First-principles data

Task: estimate the r2SCAN+rVV10 result for orthorhombic Ga2SrSe4 (Cccm, No. 66) (calculated at 600 K).
Answer: lattice thermal conductivity (k_L) 1.4 W/mK, isotope-pure lattice thermal conductivity (LTC) 1.4 W/mK, polycrystalline lattice thermal conductivity (100 nm grain size) 1.1 W/mK, lattice thermal diffusivity 0.89 mm²/s, C_V 1.54 MJ/(m³ K) and anharmonic phonon line width in % of frequency (heat-capacity-weighted average) 3.3

Q: What does r2SCAN+U+rVV10 give for tetragonal CoLiNaBr4 (I-4, No. 82)?
A: The volume magnetization μ_0M is 0.17 T.

Task: estimate the r2SCAN+D3(BJ) result for a 2D slab of monoclinic ReMoS4 (C2/m, No. 12) (layer count 1).
Answer: cleaving energy 0.43 J/m²

Q: What does HSE06+BSE give for SrTeO3 (P21/c)?
A: The lowest direct exciton binding energy is 1.149 eV, the excitation energy of the lowest-lying bright excitonic state is 4.021 eV and the refractive index n at 589 nm with electron-hole interaction is 1.993.

Experimentally, PbO (P4/nmm) has an electron mobility of 100 cm²/(V s) (300 K, Hall mobility, Hall effect).
Task: estimate the PBEsol on HSE06 bands + SOC result for cubic PbO (P213, No. 198).
Answer: electron mobility averaged over all directions at room temperature 20.79 cm²/Vs

Task: estimate the r2SCAN result for orthorhombic Ir2NiV3 (Cmmm, No. 65).
Answer: ΔE_f -0.46 eV per atom

Q: What does PBEsol give for orthorhombic In2RhLa (Cmcm, No. 63)?
A: The ΔE_f is -0.67 eV per atom.

Task: estimate the r2SCAN result for Ba9La3Mg5Nb7O36 (Pmm2).
Answer: ⟨q_Bader⟩(Ba) 1.58 e, ⟨q_Bader⟩(La) 2.17 e, ⟨q_Bader⟩(Mg) 1.76 e, ⟨q_Bader⟩(Nb) 2.82 e and ⟨q_Bader⟩(O) -1.37 e

Task: estimate the r2SCAN+rVV10 result for orthorhombic Sn6TeSe3 (Amm2, No. 38).
Answer: electronic DOS in a window of about ±0.2 eV centered on the Fermi energy 0.357 states/eV per atom

Q: What does r2SCAN give for cubic AlIrCoSc (F-43m, No. 216)?
A: The average QTAIM atomic volume of Sc is 9.1 Å3, the average QTAIM atomic volume of Co is 15.2 Å3, the average QTAIM atomic volume of Ir is 26.4 Å3 and the average QTAIM atomic volume of Al is 6.5 Å3.

Q: What does rev-vdW-DF2 give for carbon replacing nitrogen (site 4 of 4) in monoclinic GaSc6N7 (C2/m, No. 12) (1 in every 21 substituted)?
A: The theoretical HOMO-LUMO gap is 0.000 eV.

Task: estimate the r2SCAN result for orthorhombic Rh4TaTi3 (Pmma, No. 51).
Answer: maximum ρλ over the transport axes 13.3 ×10⁻¹⁶ Ω m²

Q: What does r2SCAN+rVV10 shifted to the HSE06 gap give for monoclinic SnThRb2Te4 (P2/m, No. 10)?
A: The long-wavelength refractive index is 2.79, the high-frequency dielectric constant is 7.77, the refractive index at a wavelength of 589 nm is 3.48, the zero-frequency electronic birefringence Δn(0) is 0.423, the Δn at 589 nm is 1.092 and the photon energy at which the direct absorption coefficient reaches 1 μm⁻¹ is 2.11 eV.

Q: What does AM05 give for CaAlNO (Pmc21)?
A: The average electron effective mass is 0.37 m_e.

Q: What does r2SCAN give for tetragonal Mn3V5 (P4/mmm, No. 123)?
A: The volume dependence of the magnetic moment, ∂ln m/∂ln V is 6.23 and the bulk modulus under hydrostatic loading is 71.5 GPa.

Task: estimate the r2SCAN+rVV10 result for BaTb2S4 (Pnma).
Answer: elastic stiffness C11 94.1 GPa, elastic stiffness C12 38.3 GPa, elastic stiffness C13 39.2 GPa, elastic stiffness C22 126 GPa, elastic stiffness C23 51.2 GPa and elastic stiffness C33 116 GPa

Q: What does r2SCAN+rVV10 give for I4/mmm Ba2SnO4(001) on P63/mmc MoSe2(0001)?
A: The work of separation is 0.415 J/m², the shortest distance across the interface is 3.43 Å and the interface dipole is -0.641 eV.

Task: estimate the HSE06 result for trigonal PtTeS (P3m1, No. 156).
Answer: theoretical band-gap energy 0.00 eV

Task: estimate the r2SCAN result for orthorhombic Zn6Au5 (Immm, No. 71).
Answer: interband part of Im ε(ω) at a photon energy of 3 eV 9.4 and interband part of Im ε(ω) at a photon energy of 5 eV 3.8

Q: What does r2SCAN+rVV10 with HSE06 band edges give for Se vacancy in Mg3HgSe4 (P-43m) (remark: further charges may be stable)?
A: The E(2+/0) - E_VBM is 1.13 eV and the E_CBM - E(2+/0) is 1.20 eV.

Task: estimate the r2SCAN+rVV10 with HSE06 band edges result for tetragonal MnIr(101) deposited on olivine-type BeAl2O4(100) (remark: this method failed a lab check: a barrier's change between two metals on one substrate).
Answer: electron Schottky barrier 5.20 eV and hole Schottky barrier 3.20 eV

Task: estimate the r2SCAN+rVV10 result for MAX-phase Ti2AlN(0001)/tetragonal Ca2ZnN2(001) (remark: this method failed a lab check: work of separation).
Answer: work of separation 3.08 J/m²

Q: What does HSE06 give for orthorhombic InAl2Fe3Co6 (Immm, No. 71)?
A: The net magnetization is 1.39 μB per atom.

Task: estimate the r2SCAN result for tetragonal AlOs2V2 (I4/mmm, No. 139).
Answer: V 3d electron count per atom (filled states) 3.9, normalized first moment of the occupied V 3d projected density of states about E_F -2.37 eV, Os 5d electron count per atom (filled states) 7.1, normalized first moment of the occupied Os 5d projected density of states about E_F -3.28 eV, Al 3p electron count per atom (filled states) 2.3 and normalized first moment of the occupied Al 3p projected density of states about E_F -4.52 eV